Computed values

formula & symmetry & case & experiment & theory & remark & result \\
\hline
C$_4$H$_7$BrINS$_2$ & Cc, monoclinic & at 6 GPa & - & PBEsol+D3(BJ) & - & calculated direct gap E$_g$,dir 2.258 eV \\
AlGa$_2$InP$_4$ & R3m, rhombohedral & - & - & rMGGAC & doubtful: the run may have ended in a false, metastable or unconverged electronic or spin state & calculated direct gap E$_g$,dir 1.976 eV \\
PbHg4S4Se & R3m & - & - & PBEsol & doubtful: the gap is so narrow that the bands may be crossed or inverted & calculated direct gap E$_g$,dir 0.034 eV \\
ZnHg$_2$MgTe$_4$ & Pmm2, orthorhombic & ε = -3% along [001], all other strain components zero & - & B3LYP & - & calculated direct gap E$_g$,dir 1.530 eV \\
Mg$_4$CsP$_3$ & P4/mmm, tetragonal & - & - & TASK & - & calculated direct gap E$_g$,dir 2.357 eV \\
Y2ScInN4 & Pmm2 & -3.6% uniaxial strain along [001], other dimensions held & - & HSE06 & - & calculated direct gap E$_g$,dir 1.734 eV \\
BiAuS$_2$ & R$\bar{3}$m, rhombohedral & - & - & AK13 & - & calculated direct gap E$_g$,dir 1.401 eV \\
GeClBr & C2/m, monoclinic & - & - & DD-PBE0 & - & calculated direct gap E$_g$,dir 3.843 eV \\
Sr3AsBr3 & Pm-3m & - & - & HSE06 & - & calculated direct gap E$_g$,dir 2.284 eV \\
vacancy-ordered double perovskite cesium hexabromostannate & Fm$\bar{3}$m, cubic & (111) face, thickness t = 12.5 Å & - & PBE0@PBE & - & calculated direct gap E$_g$,dir 3.467 eV \\
SrSnSb2O8 & C2/m & - & - & GW (G0W0 from r2SCAN) & - & calculated direct gap E$_g$,dir 4.002 eV \\
Mg3SSe2 & P3m1 & - & - & HSE12 & - & calculated direct gap E$_g$,dir 4.058 eV; hole eff. mass (directional harmonic avg.) 0.794 m₀ \\
AcLi$_2$NaP$_2$ & P$\bar{3}$m1, trigonal & - & - & B1WC & - & calculated direct gap E$_g$,dir 1.948 eV \\
lithium peroxide (LiO) & P$\bar{6}$m2, hexagonal & - & LiO (P63/mmc): optical gap 3.0 eV (powder, 295 K, UV/Vis diffuse reflectance) & r²SCAN & - & calculated direct gap E$_g$,dir 2.905 eV \\
SnBi$_2$GeSb$_2$Te$_8$ & Pm, monoclinic & - & - & HSE06 & - & calculated direct gap E$_g$,dir 0.743 eV \\
gallium arsenide (GaAs) & P4$_2$/mnm, tetragonal & (001) in-plane biaxial strain of +2.4% & unstrained GaAs (cubic, F-43m): band gap 1.35 eV & r2SCAN0 & - & calculated direct gap E$_g$,dir 1.899 eV \\